When yttrium disilicide (P4$_2$/mmc) is calculated with r2SCAN+rVV10, the theoretical band-gap energy is 0.00 eV. Measurements on YSi2 (phase not stated) find a band gap of 0 eV (metallic, no gap).
When γ-titanium aluminide (pressurized to 20 GPa) is calculated with WC, the in-plane ρ$_0$ × λ (⊥ c) is 7.079 10⁻¹⁶ Ω m² and the bulk resistivity × MFP, c direction is 9.286 10⁻¹⁶ Ω m².
We ran r2SCAN+rVV10 on RbKPtC2 (P21/m) and found that its crystal density is 4.68 g/cm³, its decomposition energy ΔE$_d$ (compound minus competing phases) is 2 meV per atom and its cohesive energy (E$_{coh}$) is 4.79 eV per atom.
We ran rev-vdW-DF2 on H$_3$Cl$_3$O$_2$ (Cm) and found that its crystal density is 1.47 g/cm³ and its decomposition energy ΔE$_d$ (compound minus competing phases) is 102 meV per atom.
When PtCu$_3$ (Pm-3m) (ε_[001] = +1.2%, uniaxial) is calculated with r2SCAN, the DOS within ~0.2 eV of E$_F$ is 0.407 states/eV per atom, the ⟨v$_F$⟩ is 5.612 10⁵ m/s, the orientationally averaged unscreened plasma frequency is 6.798 eV, the in-plane Drude plasma frequency is 6.825 eV, the unscreened plasma frequency along c is 6.742 eV and the product of resistivity and electron mean free path, averaged over directions is 8.818 10⁻¹⁶ Ω m².
We ran GW (G₀W₀@PBEsol) on lithium zinc nitride (F-43m) and found that its theoretical band-gap energy is 1.53 eV. Experimentally, it has a band gap of 1.91 eV (at an unstated temperature).
We ran r2SCAN+U on NbReO$_6$ (P1) and found that its theoretical direct gap E$_g$^dir is 1.92 eV.
We ran r2SCAN on FeSe2 (Pa-3) and found that its crystal density is 7.39 g/cm³ and its cohesive energy (E$_{coh}$) is 3.51 eV per atom. Experiment gives it a density of 7.34 g/cm³ (dzharkenite, pyrite type, from X-ray cell).
When half-Heusler YNiSb is calculated with r2SCAN, the theoretical band-gap energy is 0.40 eV.
When RbK₄BH₄ (I-4m2, #119) is calculated with PBEsol, the formation energy per atom is -0.21 eV per atom.
When IrSn (P2$_1$3) (wavelength: 633, thickness: 10) is calculated with PBEsol, the smallest principal value of ħω_p is 1.50 eV, the reflectivity at 633 nm is 55 %, the plasmonic FOM (−Re ε/Im ε) at 633 nm is 0.00, the L* value is 78, the a* value is -1 and the CIELAB b* is 8.
When RbAgO$_2$ (Pmmm) is calculated with HSE06, the theoretical band-gap energy is 2.32 eV.
We ran r2SCAN+D3 on NaNH2 (C2/c) and found that its crystal density is 1.67 g/cm³. Experimentally, NaNH2 (Fddd) has a density of 1.35 g/cm³.
When Ga$_3$P$_2$Sb (I-4m2) is calculated with PET-MAD-S 1.6 (machine-learned potential), the average volume per atom is 22.9 Å^3/atom.
We ran WC on LaCu$_2$ (P6/mmm) (pressurized to 1 GPa) and found that its DOS within ~0.2 eV of E$_F$ is 0.614 states/eV per atom and its ⟨v$_F$⟩ is 5.342 10⁵ m/s.
We ran r2SCAN+rVV10 on ammonium bromide phase III and found that its net magnetization is 0.00 μ_B/atom.
We ran r2SCAN on Li$_2$GeVO$_5$ (P4/nmm) and found that its formation energy per atom is -2.31 eV per atom.
When rock-salt barium sulfide (Fm-3m) ((001) in-plane biaxial strain of +2.4%, no out-of-plane cell relaxation) is calculated with PBEsol, the frequency of the lowest Γ-point optical mode (negative values denote imaginary frequencies) is 118.6 cm⁻¹.
We ran PBEsol on Rb$_3$NbO$_8$ (I-42m) and found that its average volume per atom is 16.5 Å^3/atom.
We ran r2SCAN on LaPd$_2$Be$_3$ (P6/mmm) (remark: the magnetic order is undecided) and found that its highest magnetic moment on any atom is 0.10 μB, its spontaneous magnetization is 0.07 T, its modulus of the electron spin polarization P(E$_F$) is 0.0 % and its energy of the lowest non-ferromagnetic order relative to the ferromagnetic state is 0.9 meV per magnetic atom.
We ran PET-OMat-S (machine-learned potential) on Ta$_3$TiC$_2$ (P3m1) and found that its average volume per atom is 13.8 Å^3/atom.
When chromium antimonate (I4$_1$md) is calculated with r2SCAN+rVV10, the highest magnetic moment on any atom is 2.37 μB, the spontaneous magnetization is 0.00 T and the energy of the lowest non-ferromagnetic order relative to the ferromagnetic state is -15 meV per magnetic atom.
We ran r2SCAN on a (010)-oriented surface of NbW (Cmmm) (t$_{film}$ = 11.2 Å) and found that its DOS within ~0.2 eV of E$_F$ is 0.776 states/eV per atom.
We ran PBE on La3TlN (Pm-3m) and found that its crystal density is 7.76 g/cm³, its decomposition energy ΔE$_d$ (compound minus competing phases) is -122 meV per atom, its cohesive energy (E$_{coh}$) is 4.82 eV per atom and its D(E$_F$) is 0.52 per eV per atom.